[HSE06] Pb2CoTeO6 (P-1): sizes of the largest moments within atomic spheres (Co) = 2.64 μB; vs lab value: Pb2CoTeO6 (monoclinic ordered double perovskite, P21/c): ordered moment 2.43 μB (for Co, 5 K, neutron powder diffraction)
[PBEsol] trigonal Li14P2N6O3 (#147), (0001) plane strained biaxially by +2.4%: mean electron effective mass = 0.61 m_e
[r2SCAN+rVV10] (10-13) trigonal ordered Na0.5Li0.5Te3 surface (#156): surface energy = 0.34 J/m2
[r2SCAN+U+rVV10] monoclinic Co2Sb2O5 (#15): largest atomic moment = 2.47 μB, magnetisation = 0.00 T, lead of parallel spins over the best other order = -23 meV per magnetic atom
[r2SCAN] (10-13) hexagonal La-Pt-In compound LaPt2In surface (#194), In termination above LaPt2 and, on the other side, LaPt2 termination above In: mean surface energy = 1.04 J/m², mean tensile surface stress averaged over directions = 1.2 N/m
[r2SCAN+rVV10] alphaII-VO(PO4): energy above hull = 0.0 meV/atom, cohesive energy = 5.72 eV/atom, density = 3.51 g/cm³
[r2SCAN+U+rVV10] hexagonal CsNiCl3 (cesium nickel chloride) (#194), T = 300 K: lattice thermal conductivity (a) = 0.96 W/(m K), lattice thermal conductivity (b) = 0.96 W/(m K), lattice thermal conductivity (c) = 3.9 W/(m K)
[r2SCAN] tetragonal Zr-Cu-Sn compound ZrCuSn2 (#129): superconducting temperature at other mu star (0.10) = 1.5 K, superconducting temperature at other mu star (0.16) = 0.46 K
[r2SCAN] orthorhombic Ca-Ru-Ga compound CaRuGa4 (#51): resistivity times mean free path along worst axis = 39.7 ×10⁻¹⁶ Ω m²
[r2SCAN] tetragonal Cu-Ti-Sn compound Cu2TiSn (#123): formation energy = -0.12 eV/atom
[r2SCAN+rVV10 shifted to the HSE06 gap] SnGeO3 (P21/c): refractive index at long wavelengths = 1.90, electronic permittivity = 3.62, refractive index at 589 nm = 1.97, birefringence at long wavelengths = 0.043, birefringence at 589 nm = 0.042, Abbe number = 18
[r2SCAN] rhombohedral LiPdF6 (lithium palladium fluoride) (#148): formation energy = -1.73 eV/atom
[r2SCAN] MgAgGa2 (C2/c): mean Bader basin volume (Mg) = 7.4 Å³, mean Bader basin volume (Ag) = 24.6 Å³, mean Bader basin volume (Ga) = 21.6 Å³
[r2SCAN+rVV10] CuGaS2(101)/CuAlS2(101) interface, coincidence cell 2: work of separation = 1.58 J/m², shortest distance across = 2.26 Å, interface dipole = -0.30 eV
[r2SCAN with HSE06 band edges] Ni3Pt on top of amorphous SiO2 (remark: a learned potential made the glass; doubtful): hole barrier = 4.718 eV
[r2SCAN] orthorhombic BiCuSCl2 (#63) (remark: has imaginary modes): electronic permittivity = 7.73, refractive index = 2.78, birefringence = 0.286, reflectance below the gap = 0.222, electronic polarisability = 18.1 Å³ per formula unit, highest polar longitudinal frequency = 315 cm-1
[HSE06] triclinic AlSi5B23 (#1): calculated least direct gap = 2.26 eV
[r2SCAN+rVV10] KTl2BrF2 (P21/m): mean Bader charge (K) = 0.87 e, mean Bader charge (Tl) = 0.73 e, mean Bader charge (Br) = -0.72 e, mean Bader charge (F) = -0.80 e
[HSE06] tetragonal DyPt3B (dysprosium platinum boride) (#99), hole carriers: Seebeck coefficient at 300 K (doping 1e+18 per cm³) = 2 μV/K, Seebeck coefficient at 300 K (doping 1e+19 per cm³) = 2 μV/K, Seebeck coefficient at 300 K (doping 1e+20 per cm³) = 2 μV/K, Seebeck coefficient at 300 K (doping 1e+21 per cm³) = 3 μV/K
[r2SCAN+rVV10] orthorhombic In-Bi compound In7Bi3 (#65): density = 8.42 g/cm³
[r2SCAN] monoclinic ordered Ta0.5Nb0.5ON (#12): calculated least direct gap slope with log volume = -2.04 eV, hydrostatic bulk modulus = 220 GPa
[r2SCAN+rVV10] monoclinic La2AgTe4 (lanthanum silver telluride) (#11): band centre from the Fermi level (filled shells, Te 5s) = -11.58 eV, electrons per atom (filled shells, Te 5p) = 4.5, band centre from the Fermi level (filled shells, Te 5p) = -3.12 eV
[PBEsol] tetragonal Zr-Pt-Pd compound ZrPtPd2 (#123): phonon-limited resistivity at 300 K = 12.1 μΩ cm
[r2SCAN] monoclinic RbV5S8 (rubidium vanadium sulfide) (#8): mean on site force constant (Rb) = 36 N/m, mean on site force constant (V) = 158 N/m, mean on site force constant (S) = 141 N/m
[r2SCAN+rVV10] HfP2S8 (C2/m): mean Bader charge (Hf) = 2.26 e, mean Bader charge (P) = 1.52 e, mean Bader charge (S) = -0.66 e
[LDA] rhombohedral LaPtAl4Ge2 (lanthanum platinum aluminum germanide) (#166), lattice fixed to that of LaNiAl4Ge2: calculated band gap = 0.00 eV
[r2SCAN+rVV10] hexagonal Na2CuAuTe2 (sodium copper gold telluride) (#187): quadrupole coupling size (Cu) = 31.3 MHz, highest NQR line (Cu) = 15.6 MHz
[r2SCAN+rVV10] CsCaPSe4 (P21/m): field gradient Vzz (Cs) = 6.17 ×10²¹ V/m², field gradient's asymmetry (Cs) = 0.57, quadrupole coupling size (Cs) = 0.512 MHz, highest NQR line (Cs) = 0.106 MHz, field gradient Vzz (Ca) = 1.49 ×10²¹ V/m², field gradient's asymmetry (Ca) = 0.93
[r2SCAN] tetragonal BaMgC (barium magnesium carbide) (#129): shear modulus = 13 GPa, Young's modulus = 33 GPa
[r2SCAN+rVV10] monoclinic Ir(SO4)2 (#12) (remark: In frozen waves, with the same functional and other k-points, the mode nearest to the one at 432i cm⁻¹ lies at 364i, so that frequency is doubtful): percent change of axes for 1 percent of volume (a) = 0.48, percent change of axes for 1 percent of volume (b) = 0.48, percent change of axes for 1 percent of volume (c) = 0.02
[PBEsol] wurtzite CdS (#186), -1.5% [1-100] uniaxial strain: volume = 24.7 Å³/atom; vs lab value: unstrained CdS (P63mc): volume 25.12 Å³/atom (diffraction)
[PBEsol] trigonal NaGaSe2 (sodium gallium selenide) (#164): elastic constant C13 = 20.28 GPa, elastic constant C33 = 79.92 GPa, elastic constant C44 = 19.42 GPa, Poisson's ratio (Hill average) = 0.288, longitudinal speed of sound in a polycrystal = 4.028 km/s, transverse speed of sound in a polycrystal = 2.199 km/s